Computed values

hexagonal cobalt tungsten nitride (CoWN2) (space group P6_3/mmc), double counting: fixed, kelvin: 600 | PBEsol+DMFT at 600 K with a fixed double counting | magnetic-ion PDOS normalized to the total DOS at the poorer DMFT gap edge (0 when the gap is absent or determined by a wide band): 0.0 % | DMFT average long-lived local moment per Co atom: 1.9 Bohr magnetons
tetragonal intermetallic HfZr2Rh (space group I-42m) | r2SCAN | net magnetic moment μ: 0.07 μ_B/atom
orthorhombic intermetallic CaMgPd (space group Pnma) | r2SCAN | total solar absorptance of a smooth, flat surface: 30 % | plasmonic FOM (−Re ε/Im ε) at 633 nm: 1.24 | reflectance at 633 nm: 74 % | visible light transmittance of a film 10 nm thick: 40 %
AgPoI (space group P4/nmm) | r2SCAN+rVV10, from the optical spectrum | ħω_p (Drude): 5.56 eV
CsPO3 (space group P21/c) | r2SCAN | mass density: 3.77 g/cm3 | crystal binding energy relative to isolated atoms: 4.97 eV/atom
TiRhNiAl (space group P4mm) | r2SCAN | in-plane ρλ product: 13.02 10⁻¹⁶ Ω m² | ρλ product along [001]: 6.820 10⁻¹⁶ Ω m²
rock salt TiC (space group Fm-3m) | LDA | volume per atom: 9.6 Å³ per atom; vs experiment: volume 10.13 Å³/atom (diffraction)
NaCl-type CdTe | PBEsol | mass density: 7.370 g/cm3 | mean NN distance: 3.001 Å | a-axis length: 6.003 Å | minimum pair distance r_min around Cd sites: 3.001 Å; vs experiment: CdTe (cubic, F-43m): density 5.85 g/cm³
orthorhombic CoO(OH) (space group Pmn2_1) | r2SCAN | mass density: 5.59 g/cm3; vs experiment: CoO(OH) (heterogenite, R-3m): density 4.931 g/cm³ (calculated from X-ray cell)
BaTlSn4 (space group P6/mmm) | r2SCAN+rVV10, for the best-conducting or the mean polarisation | lowest plasmon excitation energy (polarization-averaged or polarized along the best-conducting direction): 11.70 eV
orthorhombic lead europium selenide (Pb3EuSe4) (space group Cmmm) | r2SCAN+rVV10 | shear modulus: 28.2 GPa | modulus of elasticity in tension: 72 GPa
cubic lithium palladium antimonide (Li2PdSb) (space group F-43m) | r2SCAN | room-temperature resistivity: 14.2 μΩ·cm
8H-SiC, starting from P63mc structure 2 | PBEsol | frequency of the lowest Γ-point optical mode (negative values denote imaginary frequencies): 109.7 cm-1 | phonon thermal conductivity perpendicular to the c-axis at 300 K: 388.4 W m-1 K-1; vs experiment: SiC (6H, P63mc): thermal conductivity 4.9 W/(cm K), or 490 W/(m K) (in the basal plane, 298 K)
tetragonal AlBAs2 (space group P-4m2) | LDA (remark: doubtful) | conduction-band effective mass: 0.44 m₀
orthorhombic intermetallic TaMo2 (space group Fmmm) | PBEsol | calculated Eg: 0.00 eV
tetragonal barium nickel silicide (BaNiSi3) (space group I4mm) | r2SCAN | mass density: 5.03 g/cm3 | energy above the lowest-energy combination of other phases: 100 meV/atom | crystal binding energy relative to isolated atoms: 4.50 eV/atom | density of states at the Fermi energy: 0.36 per eV per atom
SrHI (space group P4/nmm) | HSE06 | calculated Eg: 4.32 eV
orthorhombic sodium chromium chloride (Na2CrCl4) (space group Ibam) | r2SCAN+U | mass density: 2.39 g/cm3 | energy above the lowest-energy combination of other phases: 86 meV/atom
monoclinic Ni6Fe3Si3O16 (space group Cm) | r2SCAN | mass density: 5.24 g/cm3 | energy above the lowest-energy combination of other phases: 26 meV/atom | crystal binding energy relative to isolated atoms: 5.49 eV/atom
BaCd2Sb2 (space group P-3m1) | QSGW | calculated Eg: 0.66 eV
half-Heusler ScPdSb, P = 1.5 GPa | optB88-vdW | volume per atom: 21.5 Å³ per atom
monoclinic rubidium tungsten oxide (Rb2W2O7) (space group P2_1/c) | r2SCAN | mass density: 6.34 g/cm3 | energy above the lowest-energy combination of other phases: -19 meV/atom | crystal binding energy relative to isolated atoms: 5.78 eV/atom
tetragonal intermetallic MnCoGa2 (space group I4/mmm) | r2SCAN | mass density: 8.00 g/cm3 | crystal binding energy relative to isolated atoms: 3.54 eV/atom | density of states at the Fermi energy: 0.26 per eV per atom
B2 LuAu, +1.5% (001) biaxial strain | CHGNet 0.3.0 (machine-learned potential) | volume per atom: 22.2 Å³ per atom; vs experiment: unstrained LuAu (Pm-3m): volume 21.35 Å³/atom (diffraction)
tetragonal gallium aluminum nitride (GaAlN2) (space group P4/mmm) | GLLB-SC | calculated Eg: 2.59 eV
Mg3ZnSe4 (space group P-43m) | PBEsol | ε(0): 8.0
rhombohedral magnesium lanthanum tantalum oxide (Mg2LaTaO6) (space group R-3) | PBEsol | volume per atom: 12.8 Å³ per atom
defect chalcopyrite ZnGa2Te4 (space group I-4) | HSE06 | calculated Eg: 1.80 eV; vs experiment: band gap 1.35 eV (defect chalcopyrite, 298 K, structure assignment uncertain)
tetragonal zirconium niobium nickel silicide (ZrNbNi4Si4) (space group P4/mmm) | r2SCAN | mass density: 6.70 g/cm3 | energy above the lowest-energy combination of other phases: 35 meV/atom | crystal binding energy relative to isolated atoms: 5.65 eV/atom | density of states at the Fermi energy: 0.63 per eV per atom
hexagonal lithium copper telluride (LiCuTe) (space group P6_3mc) | r2SCAN+rVV10 | mass density: 5.92 g/cm3 | energy above the lowest-energy combination of other phases: 34 meV/atom | crystal binding energy relative to isolated atoms: 3.34 eV/atom
tetragonal LiBaAuSnAs (space group P4/nmm) | PBEsol | room-temperature resistivity: 33.4 μΩ·cm
B2 CoAl (space group Pm-3m), +2.25% uniaxial strain along [110] | EAM (force field) | volume per atom: 11.1 Å³ per atom